Computed values

compound, symmetry, case, experimental value, method, theoretical band-gap energy [eV]
RbScSeS, No. 7, 2 + 2 superlattice, -, HSE06, 2.6
PdSn2 intermetallic, No. 225, -3% uniaxial strain along [001], "unstrained PdSn2 (I41/acd): band gap = 0 eV (a metal, no gap)", MS0, 0.0
tin disulfide, No. 43, -, SnS2 (P-3m1): band gap = 2.17 eV, r2SCAN+rVV10, 2.5
cesium lithium manganese bromide (Cs4LiMn3Br12), No. 229, -, -, r2SCAN+U+rVV10, 0.0
lithium aluminum rhodium oxide (Li3Al2RhO6), No. 12, -, -, HSE06, 4.4
rock-salt aluminum nitride, -, "-3% uniaxial strain along [110], other dimensions held", "unstrained AlN (wurtzite, P63mc): band gap = 6.2 eV (298 K)", HSE06, 5.9
BeZn3Se2Te2, No. 25, at 4.5 GPa, -, HISS+SOC, 2.7
Ba2SrCa, P4mm, -, -, HSE06, 0.0